{"formula": "TcMnSb", "sg": "Cm", "xc": "r²SCAN", "average volume per atom [Å³ per atom]": 18.4}
{"formula": "BaHgIn", "sg": "Pnma", "xc": "r²SCAN", "average volume per atom [Å³ per atom]": 31.9}
{"formula": "AlB3O6", "sg": "P63mc", "xc": "r²SCAN", "average volume per atom [Å³ per atom]": 10.6}
{"formula": "LiBe2F5", "sg": "P21", "xc": "r²SCAN+rVV10", "average volume per atom [Å³ per atom]": 10.5}
{"formula": "La2Zr3O9", "sg": "P-3c1", "xc": "r²SCAN", "average volume per atom [Å³ per atom]": 14.7}
{"formula": "K2S2O7", "sg": "P1", "xc": "GGA-PBEsol", "average volume per atom [Å³ per atom]": 16.6, "observed": "K2S2O7 (C2/c): volume = 14.95 Å³/atom (diffraction)"}
{"formula": "LuSi2TaO8", "sg": "I-4m2", "xc": "r²SCAN+D3(BJ)-ATM", "average volume per atom [Å³ per atom]": 10.7}
{"formula": "Ca2Lu2O5", "sg": "R-3m", "xc": "r²SCAN", "average volume per atom [Å³ per atom]": 13.3}
{"formula": "Ti2InC", "sg": "P63/mmc", "xc": "LDA", "average volume per atom [Å³ per atom]": 14.3}
{"formula": "SrPdCl6", "sg": "C2/c", "xc": "r²SCAN+rVV10", "average volume per atom [Å³ per atom]": 24.6}
{"formula": "rock-salt AgCl", "sg": "Fm-3m", "xc": "LDA", "average volume per atom [Å³ per atom]": 19.2, "observed": "volume = 21.33 Å³/atom (diffraction)"}
{"formula": "wurtzite ZnO", "case": "biaxially strained by +2.4% in the (0001) plane", "xc": "rigid-ion Morse (force field)", "average volume per atom [Å³ per atom]": 11.7, "observed": "unstrained ZnO (P63mc): volume = 11.80 Å³/atom (diffraction)"}
{"formula": "NbPtIn", "sg": "P4/nmm", "xc": "r²SCAN", "average volume per atom [Å³ per atom]": 19.4}
{"formula": "CaAu2", "sg": "P6/mmm", "xc": "GGA-PBEsol", "average volume per atom [Å³ per atom]": 21.7, "observed": "CaAu2 (Imma): volume = 21.88 Å³/atom (diffraction)"}
{"formula": "cubic BaSnO3", "case": "5 GPa", "xc": "GGA-PBE", "average volume per atom [Å³ per atom]": 14.1, "observed": "BaSnO3 (Pm-3m) at ambient pressure: volume = 13.87 Å³/atom (diffraction)"}
{"formula": "fluorite-type SrCl2", "sg": "Fm-3m", "case": "1 GPa", "xc": "PET-OMAD-S (machine-learned potential)", "average volume per atom [Å³ per atom]": 26.8, "observed": "SrCl2 (Fm-3m) at ambient pressure: volume = 28.30 Å³/atom (diffraction)"}